r²SCAN+U run on FeVO5P (C2/c) finished: net magnetization = 0.25 μ_B/atom
HSEsol run on Pd3Cs2Se5 (P-6m2) finished: net magnetization = 0.00 μ_B/atom
PBEsol run on Al2PSb (P-4m2), uniaxial strain ε = -1.2% along [110] finished: cell length a = 4.091 angstrom, lattice parameter c = 5.848 angstrom, theoretical density = 3.508 g/cc, nearest-neighbor distance averaged over all atoms = 2.469 angstrom, shortest center-to-vertex distance in the P coordination polyhedron = 2.421 angstrom, maximum distance from P to its first-shell neighbors = 2.421 angstrom
r²SCAN run on sulvanite-type copper tantalum telluride finished: CBM effective mass = 1.06 m_e
r²SCAN run on Zn2IrNiGe (P3m1) finished: bulk modulus B = 147 GPa
PBEsol run on rock salt lead(II) sulfide (remark: without LO-TO splitting) finished: highest Γ-point phonon frequency = 69 cm^-1 [experiment: highest zone-centre phonon = 65 cm⁻¹ (at 300 K)]
PET-MAD-S 1.6 (machine-learned potential) run on SnZnSe2 (P-4m2) finished: wavenumber of the lowest-lying optical phonon at the Brillouin zone centre (negative if imaginary) = 31.96 cm^-1
revTPSS run on orthorhombic chromium monoboride finished: electronic density of states near the Fermi level (within about 0.4 eV) = 0.673 states/eV per atom
PBEsol run on AlPdBa (P4/nmm), wavelength: 633, thickness: 10 finished: CIELAB chroma = 9, integrated solar absorptance A_sol of an optically flat surface = 34 %, visible light transmittance of a film 10 nm thick = 36 %, hyperbolic window width ΔE = 0.00 eV, reflectance contrast between polarisations at 633 nm = 5 points
r²SCAN run on BiLa2O4Cl (P4/mmm) finished: ΔE_f = -2.71 eV per atom
r²SCAN run on InCs3H6 (C2/m) finished: theoretical density = 3.92 g/cc, formation energy ΔE_cp relative to the most competing phases = 28 meV/atom, E_coh per atom = 2.03 eV per atom
r²SCAN+U run on lanthanum cobalt oxide (P-1) finished: formation energy ΔE_cp relative to the most competing phases = -30 meV/atom
r²SCAN run on InIrLu (P-62m) finished: net magnetization = 0.00 μ_B/atom
SCAN run on AlWHfC (P-6m2) (remark: doubtful: it includes the strain energy of another functional's geometry) finished: ΔE_f = -0.37 eV per atom
r²SCAN run on Ga6NiU2 (Fm-3m) finished: highest magnetic moment on any atom = 2.41 Bohr magnetons, magnetization = 0.00 T, modulus of the electron spin polarization P(E_F) = 0.0 %, energy by which FM order is favored over the best competing order = -73 meV per magnetic atom
r²SCAN run on Ni3Fe2TeO9 (P63cm) finished: highest magnetic moment on any atom = 3.86 Bohr magnetons, magnetization = 0.30 T, energy by which FM order is favored over the best competing order = -94 meV per magnetic atom
r²SCAN+rVV10 run on Cs3SbS2F4 (Cm) finished: cell volume per atom = 27.5 Å³/atom
r²SCAN run on CoPdGe2 (Pmc21) finished: theoretical density = 8.88 g/cc, formation energy ΔE_cp relative to the most competing phases = 10 meV/atom, E_coh per atom = 4.40 eV per atom, density of states at the Fermi level = 0.15 per eV per atom
LDA run on cristobalite-type boron arsenate finished: CBM effective mass = 0.65 m_e
PET-OMat-S (machine-learned potential) run on AlNiRuTi (P4mm) (remark: without LO-TO splitting) finished: highest Γ-point phonon frequency = 390 cm^-1
PBEsol run on HfZrTi2O8 (P2) finished: calculated lowest direct bandgap = 2.757 eV
r²SCAN run on Fe3Ge8Te8 (Cm) finished: theoretical density = 6.05 g/cc, formation energy ΔE_cp relative to the most competing phases = 85 meV/atom, E_coh per atom = 3.32 eV per atom, density of states at the Fermi level = 0.13 per eV per atom
HSE06 run on KClF2 (P4/mmm) finished: electronic contribution to the dielectric constant = 2.15, lowest optical phonon frequency ω_opt(Γ) = 52 cm^-1, highest phonon frequency at Γ with the non-analytical term correction = 605 cm^-1
Tersoff (force field) run on SiGe (P-3m1), +2% biaxial strain in the (0001) plane finished: cell volume per atom = 21.9 Å³/atom
r²SCAN run on Mn2U (C2/m) finished: ΔE_f = 0.16 eV per atom
r²SCAN run on SnSc3 (Pm-3n) finished: ΔE_f = -0.45 eV per atom
WC run on hexagonal diamond Si (P63/mmc), +1.5% shear strain between [1-100] and [11-20] finished: wavenumber of the lowest-lying optical phonon at the Brillouin zone centre (negative if imaginary) = 90.73 cm^-1
r²SCAN run on SnMnF4 (I41md) finished: highest magnetic moment on any atom = 4.22 Bohr magnetons, magnetization = 0.00 T, energy by which FM order is favored over the best competing order = -20 meV per magnetic atom
r²SCAN run on tricopper antimonide (Fm-3m) finished: net magnetization = 0.00 μ_B/atom
r²SCAN, from the Fermi surface run on Ni3AcBaAs3O (P4/nmm) finished: directionally averaged Drude plasma energy = 3.94 eV
r²SCAN run on Y2ZnPbBi (R-3m) finished: net magnetization = 0.00 μ_B/atom
PET-MAD-S 1.6 (machine-learned potential) run on IrTiSi2(100) surface (Pmn21), 3.9 Å thick layer finished: surface energy σ = 1.59 J/m2